Calculated properties

Calculations on ZnInGaSeS3 [P1] with DFT (r2SCAN) yield a vibrational contribution to the entropy at 50 K of 28.0 J/(mol K), a vibrational contribution to the entropy at 100 K of 77.7 J/(mol K), a vibrational contribution to the entropy at 200 K of 163.1 J/(mol K), a vibrational contribution to the entropy at 298 K of 224.0 J/(mol K), a vibrational contribution to the entropy at 600 K of 339.5 J/(mol K) and a vibrational contribution to the entropy at 1000 K of 427.7 J/(mol K).
Calculations on Tc2As3 [P-1] with DFT (r2SCAN) yield a distance to the convex hull of 0.0 meV per atom, a cohesive energy (E_coh) of 4.55 eV/atom, a Fermi-level density of states of 0.31 per eV per atom, a band value of the electronic specific heat coefficient of 3.65 mJ/(mol K²) and a calculated density of 8.44 g cm⁻³.
Calculations on TaW [P4/nmm] with DFT (PBEsol) yield a lowest optical phonon frequency at Γ (imaginary shown as negative) of 122.0 cm^-1, a mean coefficient of linear thermal expansion at T = 300 K of 5.259 ppm/°C, a Grüneisen constant γ at 300 K of 1.696, a heat capacity at constant pressure (300 K) of 48.92 J/(mol K) and a S(298.15 K) of 69.30 J/(mol K).
Calculations on C40 NbSi2 [P6222] with r²SCAN, quasi-harmonic to first order, at constant pressure, with the electrons' part, if any yield a C_P (r²SCAN, T = 300 K) of 66.0 J/(mol K). In experiments on it, the heat capacity is 64.6 J/(mol K) (298.15 K).
With r²SCAN+rVV10, harmonic, at constant volume, we obtain for Heusler Ru2TiSn [Fm-3m] a harmonic heat capacity C_V at 298 K (r2SCAN) of 92.0 J/(mol K).
With r²SCAN, harmonic, we obtain for BeF₂ (beryllium fluoride) [I4₁/a] a r2SCAN ratio of the top to the bottom of the first phonon gap (1 if gapless) of 1.04, a r2SCAN zero-point vibrational energy of 86.0 meV per atom and a S_vib(298 K, r2SCAN) of 54.3 J/(mol K). When BeF2 (P3121) is measured, the standard entropy is 53.4 J/(mol K) (298.15 K, evaluated compilation).
Calculations on Nb₂InB [P6₃/mmc] with DFT (r2SCAN) yield a distance to the convex hull of 19 meV per atom, a cohesive energy (E_coh) of 5.84 eV/atom, a Fermi-level density of states of 0.25 per eV per atom, a band value of the electronic specific heat coefficient of 2.32 mJ/(mol K²) and a calculated density of 7.83 g cm⁻³.
Calculations on Y2Pt4GaSn3 [P-4m2] with DFT (r2SCAN) yield a distance to the convex hull of 109 meV per atom, a cohesive energy (E_coh) of 5.23 eV/atom, a Fermi-level density of states of 0.47 per eV per atom, a band value of the electronic specific heat coefficient of 11.1 mJ/(mol K²), a calculated density of 10.99 g cm⁻³ and a formation energy with SOC of -0.846 eV/atom.
Calculations on Hf₂ZnN [Cmcm] with r²SCAN, harmonic yield a S_vib(298 K, r2SCAN) of 120.0 J/(mol K), a r2SCAN maximum zone-center phonon frequency without the nonanalytic correction of 562 cm^-1, a largest-magnitude imaginary frequency in the r2SCAN phonon spectrum (shown as negative, 0 if none) of 0 cm^-1, a softest optical mode frequency at the Γ point (r2SCAN, negative for an unstable mode) of 80 cm^-1, an average phonon frequency (r2SCAN) of 231 cm^-1 and a r2SCAN zero-point vibrational energy of 43.0 meV per atom.
Calculations on Mn₂B (dimanganese boride) [I4/mcm] with PBEsol+DMFT yield a γ of 7.446 mJ/(mol K²). Experimentally, Mn2B (phase not stated) has a Sommerfeld coefficient of 13.761 mJ/(mol K²).
Calculations on CaYRu₂Si₄ [Pm] with DFT (r2SCAN) yield a distance to the convex hull of 16 meV per atom, a cohesive energy (E_coh) of 5.48 eV/atom, a Fermi-level density of states of 0.33 per eV per atom, a band value of the electronic specific heat coefficient of 6.16 mJ/(mol K²) and a calculated density of 5.16 g cm⁻³.
With PBEsol+DMFT, we obtain for Mn₄Ni₅ [I4/mmm] (remark: not the ground state) a γ of 43.929 mJ/(mol K²).
Calculations on WMoRuCo [Pmm2] with PBEsol+DMFT yield a γ of 11.556 mJ/(mol K²).
With PBEsol+DMFT, we obtain for Ti₆Mn₄CoPd [I4/mmm] a γ of 27.26 mJ/(mol K²).
Calculations on RuCu4Ni4 [I4/mmm] with PBEsol+DMFT yield a γ of 80.514 mJ/(mol K²).
Calculations on Sc3InO [Imma] with DFT (r2SCAN) yield a distance to the convex hull of 63 meV per atom, a cohesive energy (E_coh) of 5.01 eV/atom, a Fermi-level density of states of 0.46 per eV per atom, a band value of the electronic specific heat coefficient of 5.45 mJ/(mol K²) and a calculated density of 4.92 g cm⁻³.